Calculated properties

VNiAl₂ (space group P4/mmm)
functional: r²SCAN
plasma frequency ωp: 3.09 eV
Fermi-surface rms average of vF: 3.23 ×10⁵ m/s
product of electrical resistivity ρ and carrier mean free path λ: 18.1 ×10⁻¹⁶ Ω m²
lowest plasma frequency ωp: 3.05 eV
largest principal plasma frequency: 3.18 eV
ρ × λ (best axis): 18.0 ×10⁻¹⁶ Ω m²

TlCrBr₄ (space group C2/c)
functional: r²SCAN+U+rVV10 shifted to the HSE06 gap
refractive index extrapolated to infinite wavelength: 2.15
electronic dielectric constant: 4.64
index of refraction at 589 nm: 2.32
long-wavelength birefringence: 0.042
birefringence at 589 nm: 0.059
optical absorption edge at 1 μm⁻¹ (direct transitions only): 2.44 eV

AgHg₂AlS₄ (space group I4̄2m)
functional: r²SCAN
static k value: 16.0

Ca2Mg2Pd15 (space group R-3m)
functional: r²SCAN
unscreened free-carrier plasma energy ħω_p: 3.39 eV
smallest principal Drude plasma energy ħω_p: 3.33 eV
lowest bulk plasmon energy: 7.82 eV
−ε1/ε2 at 633 nm: 0.48
total solar absorptance of an opaque surface: 35 %
luminous transmittance of a 10 nm thick film: 30 %

Ca₂CdAsSb (space group Cmc2₁), (100) surface, 8.8 Å thick film
functional: HSE06
computed band gap: 1.08 eV

AgSbO₃ (silver antimonate) (space group Pn3̄)
functional: r²SCAN
cell volume per atom: 13.9 Å^3/atom
experimental value: AgSbO3 (Fd-3m): volume 13.44 Å³/atom (298 K, diffraction)

KLiMgTe₂ (space group P2₁/c), Na incorporated on the Mg sublattice
functional: the study of a defect (r²SCAN, against HSE06's band edges, with one trapped carrier's self-interaction removed)
E_f(defect) at EF = (EV + EC)/2 for the most favorable chemical potentials: -0.11 eV

Ag2MnV2Te6 (space group C2/m)
functional: r²SCAN+rVV10
minimum V–Te interatomic distance: 2.69 Å
minimum Mn–Te interatomic distance: 2.74 Å
minimum Ag–Te interatomic distance: 2.90 Å

C₅H₁₃N₃O₅ (space group P2₁)
functional: r²SCAN+rVV10
shear modulus μ: 8.9 GPa
elastic modulus (E): 23.3 GPa
lateral contraction ratio ν: 0.31
crystal density: 1.53 g/cm³
bulk modulus: 20.3 GPa
universal anisotropy factor AU: 0.46

C34H28CaN2O8P2 (space group C2)
functional: r²SCAN+rVV10
N 2p orbital occupancy per atom: 3.6
normalized first moment of the occupied N 2p projected density of states about the VBM: -3.95 eV
H 1s orbital occupancy per atom: 0.7
normalized first moment of the occupied H 1s projected density of states about the VBM: -5.71 eV

LiV₃O(PO₄)₃ (space group P2₁/m)
functional: r²SCAN+U
heat of formation: -2.54 eV atom⁻¹

PtS2 (space group Fd-3m)
functional: r²SCAN
bulk/shear modulus ratio: 1.95
longitudinal acoustic velocity: 3.82 km/s
transverse sound velocity: 2.11 km/s
average sound velocity: 2.35 km/s
Debye temperature: 254 K
lower limit of lattice thermal conductivity: 0.59 W/(m·K)

amorphous 77SiO₂·14.9Y₂O₃·8TiO₂
functional: a learned potential
density (d): 3.026 g/cm³
number density: 69.563 atoms/nm³
average coordination number of the cations: 4.663

Ni2Ga2Si (space group P-3m1)
functional: r²SCAN
reflectivity (450 nm): 46 %
reflectivity (550 nm): 49 %
reflectivity (633 nm): 50 %
reflectivity (650 nm): 50 %

film of CaAl₄O₇(100) (C2/c) on MoTe₂(0001) (P6₃/mmc)
functional: r²SCAN+rVV10
ideal work of separation: 0.336 J/m^2
minimum interfacial distance: 3.16 Å
interface dipole barrier: -0.0616 eV

NdB (space group Cmcm)
functional: rev-vdW-DF2
remark: 4f moments left out
total magnetic moment per atom: 0.00 μ_B/atom